GaSe/Bi₂Te₃ heterobilayer
functional: r2SCAN+rVV10 with HSE06 band edges
remark: this method failed a lab check: barrier for holes
VBM of Bi₂Te₃ relative to GaSe: 0.731 eV

Rb4OBr2 (I4/mmm), holes
functional: HSE06 with spin–orbit coupling
S (300 K, doping 1e+18 cm⁻³): 694 μV/K
S (300 K, doping 1e+19 cm⁻³): 496 μV/K
S (300 K, doping 1e+20 cm⁻³): 298 μV/K
S (300 K, doping 1e+21 cm⁻³): 113 μV/K

rhombohedral Sn1 Te1 (R-3m)
functional: r2SCAN+rVV10
incompressibility: 25 GPa
observed: Sn1 Te1 (Fm-3m): bulk modulus = 37.8 GPa (isotropic average of measured elastic constants)

monoclinic Mg1 Pb1 Se2 (100) surface (C2/m), 16.2 Å film
functional: HSE06
calculated band-gap energy: 1.46 eV

YScCu2O4 (P-3m1), Ni substituting for Cu, 1 in 8
functional: HSE06
remark: doubtful
calculated largest energy gap near the Fermi level: 3.310 eV

half-Heusler HfNiSn (F-43m)
functional: r²SCAN
remark: signs depend on the cell's orientation
r41^el: 1.63 pm/V

cubic Co1 Fe1 Sc1 Zr1 (F-43m)
functional: r²SCAN
calculated band-gap energy: 0.00 eV

film of Rb₂PtS₂(011) on Nb₂Se₉(010)
functional: r2SCAN+rVV10
ideal work of separation (W_sep): 0.47 J/m^2
shortest nearest-neighbour distance across the interface: 2.99 Å
dipole-induced potential shift at the interface: -2.58 eV

Mo3ReS4Se4 (Imm2), neutral Re interstitial, 24-atom cell
functional: HSE06
remark: doubtful: the cells may differ in a second way, such as a distortion that only some of them made, so their differences needn't come from the stated change
electronic DOS in a window of about ±0.4 eV centered on the Fermi energy: 0.103 states/eV per atom

rhombohedral Ca1 Sb2 Ti1 (R3m), Ca-site Lu, 1 in 7
functional: PBEsol
electronic DOS in a window of about ±0.4 eV centered on the Fermi energy: 0.554 states/eV per atom

trigonal CaBr₂·6H₂O (P321), Br-site Se, in the growth that favours it most
functional: r2SCAN+rVV10 with HSE06 band edges
formation energy at the VBM for charge state +1: -0.27 eV
formation energy at the VBM for charge state 0: 1.21 eV
formation energy at the VBM for charge state -1: 3.45 eV

orthorhombic La2 S5 Sn1 (Pbam), vacancy on the La sublattice
functional: HSE06
charge-state transition level (1+/1-) referenced to the VBM: 0.32 eV
charge-state transition level (1+/1-) under the CBM: 0.27 eV

trigonal Cd1 Pb1 Se2 (P3m1)
functional: mTASK
conduction-band effective mass: 0.42 m₀

WPt (Pmma)
functional: r²SCAN
unscreened Drude ħω_p: 5.22 eV
lowest bare plasma energy over all polarisations: 3.18 eV
lowest-energy plasmon: 14.56 eV
solar absorptance of an opaque sample: 42 %
daylight transmittance of a 10 nm film: 20 %
width of the energy range where the principal components of Re ε differ in sign: 0.00 eV

CuO (P42/mmc), on the lattice of AgO
functional: HSE06
lowest ω_opt(Γ) (< 0 if imaginary): 104.1 cm-1

CaAl12O19 (P63mc), (10-10) surface, ending in Ca (out of CaAl6O2) over O, half a plane of O, Al6O2 (out of CaAl6O2) and 2 O, from the bulk band edges
functional: r²SCAN
surface IP: 6.44 eV

tetragonal Be1 Cd3 S4 (I-42m)
functional: r²SCAN
remark: signs depend on the cell's orientation
Pockels coefficient r41: 2.47 pm/V
Pockels coefficient r63: 2.43 pm/V

monoclinic Hf1 Ta1 Te4 (C2/m)
functional: r2SCAN+rVV10
remark: metallic, and in good metals electrons carry most of the heat
K/G: 1.37
longitudinal speed of sound: 2.71 km/s
transverse acoustic velocity: 1.65 km/s
mean sound speed: 1.82 km/s
characteristic Debye temperature Θ: 177 K
κ_min: 0.36 W/mK

monoclinic Al1 Ba3 Sn3 (C2/m)
functional: r²SCAN
mean net atomic charge of Ba from Bader analysis: 1.18 e
mean net atomic charge of Al from Bader analysis: 0.45 e
mean net atomic charge of Sn from Bader analysis: -1.33 e

monoclinic Hf1 O7 Sn1 Ti2 (Cm)
functional: r²SCAN
density: 6.08 g cm⁻³
decomposition energy ΔEd (compound minus competing phases): 116 meV/atom
energy of cohesion: 6.52 eV atom⁻¹

tetragonal Hf1 Nb1 Ti1 Zr1 (P4mm)
functional: r²SCAN
modulus of elasticity in shear: 37.9 GPa
Young's modulus (Y): 102 GPa
lateral contraction ratio ν: 0.35
density: 8.39 g cm⁻³
bulk modulus (K): 112 GPa
universal elastic anisotropy index: 0.19
observed: Hf1 Nb1 Ti1 Zr1 (bcc solid solution, Im-3m): bulk modulus = 88.3 GPa (synchrotron XRD in diamond anvil cell)

monoclinic K1 P3 Si2 (C2/c)
functional: r2SCANh
cell parameter a: 10.167 Å
unit cell dimension b: 10.166 Å
lattice parameter c: 21.119 Å
β: 96.93 °

monoclinic Br6 Cs2 K3 Na1 (C2/m)
functional: r2SCAN+rVV10
Cs 5p electron count per atom (filled states): 6.0
Cs 5p-band center vs. VBM (occupied states): -6.26 eV
K 3p electron count per atom (filled states): 6.0
K 3p-band center vs. VBM (occupied states): -11.59 eV
Br 4p electron count per atom (filled states): 5.8
Br 4p-band center vs. VBM (occupied states): -0.51 eV

tetragonal Ce2 Ga10 Ni1 (I4/mmm)
functional: r²SCAN
electronic density of states at the Fermi level N(EF): 0.23 per eV per atom